## CsRb3Br4 (Pm-3m)
GGA-PBE results
coefficient of linear expansion at 300 K averaged over the three principal axes: 44.72 ×10⁻⁶ K⁻¹
Grüneisen constant γ at 300 K: 1.695
heat capacity at constant pressure (300 K): 211.52 J/(mol K)
entropy (298.15 K): 458.96 J/(mol K)

## IrPt (P4/mmm)
PET-OMAD-S (machine-learned potential) results
coefficient of linear expansion at 300 K averaged over the three principal axes: 6.657 ×10⁻⁶ K⁻¹
Grüneisen constant γ at 300 K: 2.166
heat capacity at constant pressure (300 K): 48.68 J/(mol K)
entropy (298.15 K): 73.66 J/(mol K)

## ilmenite CdTiO₃
GGA-PBEsol results
frequency of the lowest Γ-point optical mode (negative values denote imaginary frequencies): 111.8 cm-1
coefficient of linear expansion at 300 K averaged over the three principal axes: 8.063 ×10⁻⁶ K⁻¹
Grüneisen constant γ at 300 K: 1.421
heat capacity at constant pressure (300 K): 99.35 J/(mol K)
entropy (298.15 K): 103.15 J/(mol K)
experiment: standard entropy = 104.6 J/(mol K) (hexagonal, 298 K); CdTiO3 (phase not stated): heat capacity = 98.5 J/(mol K) (298 K)

## orthorhombic Sr₄FeO₅ (No. 71)
a learned potential, harmonic, on a structure that the potential relaxed and DFT didn't results
ω_upper/ω_lower of the lowest phonon gap (MLIP, 1 if none): 1.21
zero-point energy from a machine-learned potential: 45.7 meV atom⁻¹
vibrational entropy at 298 K from a machine-learning potential: 258 J/(mol K)

## tetragonal ordered ZnTe₀.₅Se₀.₅ (No. 115)
PET-OMAD-S (machine-learned potential) results
coefficient of linear expansion at 300 K averaged over the three principal axes: 7.814 ×10⁻⁶ K⁻¹
Grüneisen constant γ at 300 K: 0.818
heat capacity at constant pressure (300 K): 48.04 J/(mol K)
entropy (298.15 K): 77.92 J/(mol K)

## Na7AuSc6O14 (P-1)
r2SCAN, quasi-harmonic to first order, at constant pressure, with the electrons' part, if any results
r2SCAN-calculated heat capacity Cp at 300 K: 577 J/(mol K)

## cubic NaPtH₃ (No. 221)
PBEsol, harmonic results
edge ratio ν_high/ν_low of the lowest-frequency vibrational band gap calculated with PBEsol (1 if no gap opens): 2.68
PBEsol zero-point energy: 114.0 meV atom⁻¹
vibrational entropy at 298 K (PBEsol): 81.0 J/(mol K)
octahedral tilt mode frequency (PBEsol, negative if imaginary): 532 cm-1

## tetragonal Zn₂SO (No. 115)
PET-OMAD-S (machine-learned potential) results
coefficient of linear expansion at 300 K averaged over the three principal axes: 5.410 ×10⁻⁶ K⁻¹
Grüneisen constant γ at 300 K: 0.689
heat capacity at constant pressure (300 K): 86.72 J/(mol K)
entropy (298.15 K): 106.00 J/(mol K)

## NaHgSb (P63mc)
PET-OMAD, quasi-harmonic to first order, at constant pressure, on a structure that the potential relaxed and DFT didn't results
constant-pressure heat capacity at 300 K from a machine-learning potential: 74.7 J/(mol K)

## cubic TaZn₂ (No. 227), element: Zn
PBEsol, harmonic results
edge ratio ν_high/ν_low of the lowest-frequency vibrational band gap calculated with PBEsol (1 if no gap opens): 1
PBEsol zero-point energy: 30.5 meV atom⁻¹
vibrational entropy at 298 K (PBEsol): 99.6 J/(mol K)
Zn-projected mean phonon frequency from PBEsol: 184 cm-1
average force constant of the Zn atoms from DFT-PBEsol: 146 N/m
DFT-PBEsol per-axis ⟨u²⟩^(1/2) of Zn at T = 0 K: 0.040 Å

## orthorhombic K₂Mg₂SbP (No. 74)
GGA-PBEsol results
mean high-frequency relative permittivity: 6.921
coefficient of linear expansion at 300 K averaged over the three principal axes: 22.28 ×10⁻⁶ K⁻¹
Grüneisen constant γ at 300 K: 1.180
heat capacity at constant pressure (300 K): 144.54 J/(mol K)
entropy (298.15 K): 214.62 J/(mol K)
static refractive index n(0) averaged over directions: 2.631

## tetragonal Sr₂TiNbO₆ (No. 87)
r2SCAN, quasi-harmonic to first order, at constant pressure results
r2SCAN-calculated heat capacity Cp at 300 K: 207 J/(mol K)

## SnAs2O7 (C2)
r2SCAN, quasi-harmonic to first order, at constant pressure, with the electrons' part, if any results
r2SCAN-calculated heat capacity Cp at 300 K: 178 J/(mol K)

## AlB2-type VB2 (P6/mmm)
PET-OMAD-S (machine-learned potential) results
frequency of the lowest Γ-point optical mode (negative values denote imaginary frequencies): 459.6 cm-1
coefficient of linear expansion at 300 K averaged over the three principal axes: 5.216 ×10⁻⁶ K⁻¹
linear thermal expansion coefficient perpendicular to the c axis at 300 K: 3.845 ×10⁻⁶ K⁻¹
CTE ∥ c at 300 K: 7.957 ×10⁻⁶ K⁻¹
Grüneisen constant γ at 300 K: 1.342
heat capacity at constant pressure (300 K): 45.42 J/(mol K)
experiment: linear thermal expansion coefficient = 7.6 10⁻⁶/K (300 to 1300 K), linear thermal expansion coefficient = 4.7 10⁻⁶/K (in the basal plane, 300 K, high-temperature X-ray powder diffraction), linear thermal expansion coefficient = 7.6 10⁻⁶/K, heat capacity = 46.98 J/(mol K) (AlB2 type)

## tetragonal BeZnTe₂ (No. 115)
GGA-PBEsol results
coefficient of linear expansion at 300 K averaged over the three principal axes: 7.925 ×10⁻⁶ K⁻¹
Grüneisen constant γ at 300 K: 0.879
heat capacity at constant pressure (300 K): 90.52 J/(mol K)
entropy (298.15 K): 134.48 J/(mol K)

## half-Heusler TiRhSb (F-43m)
GGA-PBEsol results
frequency of the lowest Γ-point optical mode (negative values denote imaginary frequencies): 208.7 cm-1
coefficient of linear expansion at 300 K averaged over the three principal axes: 7.101 ×10⁻⁶ K⁻¹
Grüneisen constant γ at 300 K: 1.623
heat capacity at constant pressure (300 K): 70.26 J/(mol K)
entropy (298.15 K): 90.72 J/(mol K)

## rhombohedral AlBNP (No. 160)
PET-OMAD-S (machine-learned potential) results
frequency of the lowest Γ-point optical mode (negative values denote imaginary frequencies): 185.7 cm-1
coefficient of linear expansion at 300 K averaged over the three principal axes: 3.516 ×10⁻⁶ K⁻¹
linear thermal expansion coefficient perpendicular to the c axis at 300 K: 4.284 ×10⁻⁶ K⁻¹
CTE ∥ c at 300 K: 1.980 ×10⁻⁶ K⁻¹
Grüneisen constant γ at 300 K: 0.765
heat capacity at constant pressure (300 K): 63.08 J/(mol K)

## monoclinic CsSnCl₃
PBEsol, harmonic results
edge ratio ν_high/ν_low of the lowest-frequency vibrational band gap calculated with PBEsol (1 if no gap opens): 1.04
PBEsol zero-point energy: 18.8 meV atom⁻¹
vibrational entropy at 298 K (PBEsol): 245.0 J/(mol K)
constant-volume heat capacity at 298 K (PBEsol, harmonic approximation): 121.5 J/(mol K)

## fluorite-type CuAl₂, element: Al
r2SCAN, harmonic, at constant volume results
C_V(298 K) from r2SCAN harmonic phonons: 66.9 J/(mol K)
experiment: CuAl2 (I4/mcm): heat capacity = 73.56 J/(mol K) (290 to 373 K, mean over 17-100 C)

## Ba2MoWO8 (I-4)
PET-OMAD-S (machine-learned potential) results
coefficient of linear expansion at 300 K averaged over the three principal axes: 13.57 ×10⁻⁶ K⁻¹
Grüneisen constant γ at 300 K: 1.230
heat capacity at constant pressure (300 K): 238.1 J/(mol K)
entropy (298.15 K): 311.4 J/(mol K)

## Cd4Te3S (Cm)
PET-OMAD-S (machine-learned potential) results
coefficient of linear expansion at 300 K averaged over the three principal axes: 4.439 ×10⁻⁶ K⁻¹
Grüneisen constant γ at 300 K: 0.457
heat capacity at constant pressure (300 K): 193.36 J/(mol K)
entropy (298.15 K): 364.24 J/(mol K)

## Cu (Fm-3m)
GGA-PBE results
coefficient of linear expansion at 300 K averaged over the three principal axes: 16.35 ×10⁻⁶ K⁻¹
Grüneisen constant γ at 300 K: 2.062
heat capacity at constant pressure (300 K): 24.60 J/(mol K)
entropy (298.15 K): 33.23 J/(mol K)
experiment: linear thermal expansion coefficient = 16.5 10⁻⁶/K (fcc, 298 K), Grüneisen parameter = 2.04 (at normal volume (V/V0 = 1)), heat capacity = 24.5 J/(mol K) (fcc, 293 K), standard entropy = 33.3 J/(mol K) (from free-energy function at 298.15 K)

## La4Si2Bi (I-42d)
PBEsol, harmonic, at constant volume results
constant-volume heat capacity at 298 K (PBEsol, harmonic approximation): 168.7 J/(mol K)

## LiIrGa2 (Fm-3m), at 9 GPa
GGA-PBEsol results
frequency of the lowest Γ-point optical mode (negative values denote imaginary frequencies): 175.6 cm-1
coefficient of linear expansion at 300 K averaged over the three principal axes: 9.149 ×10⁻⁶ K⁻¹
Grüneisen constant γ at 300 K: 1.725
heat capacity at constant pressure (300 K): 91.64 J/(mol K)
entropy (298.15 K): 122.80 J/(mol K)